First-principles data

Crystal	Space group	Case	Method	Volume [Å³ per atom]	experimental value
cristobalite-like GeSe₂	I4̄2d, no. 122	-	r2SCAN+rVV10	27.0	-
NbRu2Al	Fm-3m	at 9 GPa	r²SCAN	14.2	NbRu2Al (Fm-3m) at ambient pressure: volume 14.43 Å³/atom (diffraction)
Li2CP2	I4/mmm	-	PET-OMat-S (machine-learned potential)	24.2	-
Rb3BO3	P21/m	no spin	GGA-PBE	21.2	-